Cu3Sn with Al on 1 of 10 Sn sites
functional: r²SCAN
volume change on forming from the elements: -8.88 %
heat of formation: -0.0186 eV/atom
energy above competing phases: 0.025 eV/atom

RhVP [P-62m, #189]
functional: r²SCAN
energy above hull: 35 meV/atom
cohesive energy: 5.37 eV/atom
states at Fermi level: 0.11 per eV per atom
unenhanced Sommerfeld coefficient: 0.81 mJ/(mol K²)
density: 7.71 g/cm³

InSe2O5F [C222_1, #20]
functional: r²SCAN
vibrational entropy (50 K): 22.5 J/(mol K)
vibrational entropy (100 K): 66.6 J/(mol K)
vibrational entropy (200 K): 146.7 J/(mol K)
vibrational entropy (298 K): 210.6 J/(mol K)
vibrational entropy (600 K): 345.6 J/(mol K)
vibrational entropy (1000 K): 454.5 J/(mol K)

Hg4TeSe2S [I-42m]
functional: r²SCAN+rVV10
energy above hull: 30 meV/atom
cohesive energy: 1.94 eV/atom
states at Fermi level: 0.006 per eV per atom
unenhanced Sommerfeld coefficient: 0.112 mJ/(mol K²)
density: 7.90 g/cm³
formation energy with spin-orbit coupling: -0.211 eV/atom

UTl4Te5 [I4/m, #87]
functional: r²SCAN+rVV10
energy above hull: 65 meV/atom
cohesive energy: 3.27 eV/atom
states at Fermi level: 0.45 per eV per atom
unenhanced Sommerfeld coefficient: 10.5 mJ/(mol K²)
density: 8.17 g/cm³
formation energy with spin-orbit coupling: -0.444 eV/atom

Pd4Ba2SbAs3 [P-4m2, #115]
functional: r²SCAN
energy above hull: 40 meV/atom
cohesive energy: 3.98 eV/atom
states at Fermi level: 0.54 per eV per atom
unenhanced Sommerfeld coefficient: 12.6 mJ/(mol K²)
density: 7.91 g/cm³
formation energy with spin-orbit coupling: -0.813 eV/atom

Ni3YP2 [C2/m, #12]
functional: r²SCAN
energy above hull: 9 meV/atom
cohesive energy: 5.13 eV/atom
states at Fermi level: 0.50 per eV per atom
unenhanced Sommerfeld coefficient: 7.02 mJ/(mol K²)
density: 6.79 g/cm³

monoclinic WO3 [P2_1/c, #14]
functional: r²SCAN
isochoric heat capacity (50 K): 11.2 J/(mol K)
isochoric heat capacity (100 K): 30.8 J/(mol K)
isochoric heat capacity (200 K): 58.0 J/(mol K)
isochoric heat capacity (298 K): 72.4 J/(mol K)
isochoric heat capacity (600 K): 90.0 J/(mol K)
isochoric heat capacity (1000 K): 96.0 J/(mol K)
experimental value: heat capacity = 18.3 cal/(mol K) (300 K)

V2Y3N6 [I4/mmm, #139]
functional: r²SCAN
energy above hull: 0.0 meV/atom
cohesive energy: 6.16 eV/atom
states at Fermi level: 0.21 per eV per atom
unenhanced Sommerfeld coefficient: 5.5 mJ/(mol K²)
density: 5.60 g/cm³

Pd6CoMg [P4/mmm, #123]
functional: r²SCAN
energy above hull: 33 meV/atom
cohesive energy: 4.10 eV/atom
states at Fermi level: 1.02 per eV per atom
unenhanced Sommerfeld coefficient: 19.20 mJ/(mol K²)
density: 10.19 g/cm³

Nb2MgB6 [P6/mmm, #191]
functional: r²SCAN
energy above hull: 0.0 meV/atom
cohesive energy: 6.38 eV/atom
states at Fermi level: 0.16 per eV per atom
unenhanced Sommerfeld coefficient: 3.51 mJ/(mol K²)
density: 5.53 g/cm³

Ir5In3 [Cmmm]
functional: r²SCAN
energy above hull: 175 meV/atom
cohesive energy: 5.34 eV/atom
states at Fermi level: 0.66 per eV per atom
unenhanced Sommerfeld coefficient: 12.48 mJ/(mol K²)
density: 16.8 g/cm³
formation energy with spin-orbit coupling: 0.029 eV/atom

FeTaSe4 [Pmn21]
functional: r²SCAN+rVV10
energy above hull: 20 meV/atom
cohesive energy: 4.64 eV/atom
states at Fermi level: 0.18 per eV per atom
unenhanced Sommerfeld coefficient: 2.58 mJ/(mol K²)
density: 7.31 g/cm³
formation energy with spin-orbit coupling: -0.627 eV/atom

amorphous Sn76Mg19Ga5 oxide
functional: r²SCAN+rVV10
remark: a learned potential made the glass
vibrational entropy at 300 K: 2.31 k_B per atom
zero-point energy: 69.3 meV/atom

Mo2TaS5Se [P3m1, #156]
functional: PBEsol+DMFT
electronic heat capacity coefficient γ: 6.372 mJ/(mol K²)

Ta10Al6B [P-31m]
functional: r²SCAN
energy above hull: 31 meV/atom
cohesive energy: 6.66 eV/atom
states at Fermi level: 0.59 per eV per atom
unenhanced Sommerfeld coefficient: 23.8 mJ/(mol K²)
density: 11.89 g/cm³
formation energy with spin-orbit coupling: -0.362 eV/atom

CsNO3 [Pmmn, #59]
functional: a learned potential, harmonic, at constant volume, on a structure that the potential relaxed and DFT didn't
harmonic heat capacity at 298 K by a learned potential: 84.5 J/(mol K)

AuAg [P-6m2]
functional: r²SCAN
lowest optical phonon at the zone centre (negative if imaginary): 57.79 cm⁻¹
mean linear thermal expansion coefficient at 300 K: 18.63 10⁻⁶/K
thermal expansion coefficient across the c axis at 300 K: 19.99 10⁻⁶/K
thermal expansion coefficient along the c axis at 300 K: 15.91 10⁻⁶/K
mean Grüneisen parameter at 300 K: 3.025
heat capacity at constant pressure at 300 K: 51.80 J/(mol K)
experimental value: Au0.5Ag0.5 (alloy, Fm-3m): linear thermal expansion coefficient = 16.4 10⁻⁶/K (273 to 373 K, weighing in water at several temperatures)

Ca2BiSbO6 [R3]
functional: r²SCAN
isochoric heat capacity (50 K): 35 J/(mol K)
isochoric heat capacity (100 K): 90 J/(mol K)
isochoric heat capacity (200 K): 167 J/(mol K)
isochoric heat capacity (298 K): 203 J/(mol K)
isochoric heat capacity (600 K): 236 J/(mol K)
isochoric heat capacity (1000 K): 244 J/(mol K)

CrB-type NbB, uniaxially strained by -2% along [100]
functional: PBEsol+DMFT
electronic heat capacity coefficient γ: 1.288 mJ/(mol K²)
experimental value: unstrained NbB (Cmcm): Sommerfeld coefficient = 1.55 mJ/(mol K²)

LaY2Ni2 [C2/c]
functional: r²SCAN
energy above hull: 62 meV/atom
cohesive energy: 4.53 eV/atom
states at Fermi level: 0.75 per eV per atom
unenhanced Sommerfeld coefficient: 8.90 mJ/(mol K²)
density: 5.99 g/cm³

Au6Pd2Y [C2/m, #12]
functional: r²SCAN
energy above hull: 22 meV/atom
cohesive energy: 4.05 eV/atom
states at Fermi level: 0.27 per eV per atom
unenhanced Sommerfeld coefficient: 5.76 mJ/(mol K²)
density: 15.39 g/cm³
formation energy with spin-orbit coupling: -0.402 eV/atom

Hf3AsN3 [C2/m, #12]
functional: r²SCAN, harmonic, at constant volume
harmonic heat capacity at 298 K by r2SCAN: 140.0 J/(mol K)

Sn5Pt3La2 [Cmc2_1, #36]
functional: r²SCAN
energy above hull: 30 meV/atom
cohesive energy: 4.99 eV/atom
states at Fermi level: 0.23 per eV per atom
unenhanced Sommerfeld coefficient: 5.5 mJ/(mol K²)
density: 10.49 g/cm³
formation energy with spin-orbit coupling: -0.857 eV/atom